Simulation summary

formula, space group, theory, bulk modulus B0 [GPa], experiment
La2Au3In5, Cmc21, r2SCAN, 78, -
C8H2CdCl2O4, P21/c, r²SCAN+rVV10, 16, -
Zr4CoGa12, Im-3m, r2SCAN, 115, -
Al3PAs2, "Imm2, No. 44", PBEsol, 77, -
lanthanum manganese tin carbide La21Mn8Sn7C12, "Fm-3m, No. 225", r2SCAN, 62, -
barium palladium silicide BaPd4Si2, "P42/mnm, No. 136", r2SCAN, 114, -
strontium yttrium zirconium oxide Sr2YZrO6, "P21/c, No. 14", r2SCAN, 127, -
WCoB, Pnma, r2SCAN, 357, -
Ca-Ir-Pd-Sn compound Ca2IrPdSn4, "Amm2, No. 38", r2SCAN, 72, -
calcium gold arsenide Ca2AuAs, "Fm-3m, No. 225", r2SCAN, 56, -
pyrochlore Y2Ti2O7, "Fd-3m, No. 227", optB86b-vdW, 195, "bulk modulus 170.7 GPa (single crystal, resonant ultrasound spectroscopy)"
yttrium cobalt telluride Y6CoTe2, "Amm2, No. 38", r²SCAN+rVV10, 59, -
CuMg2(PO4)2, "P-1, No. 2", r2SCAN, 92, -
YAl, Cmcm, r2SCAN, 64, -
V4SiTe4, "Pbam, No. 55", r²SCAN+rVV10, 27, -
Ba3Au3Ga, C2/m, r2SCAN, 32, -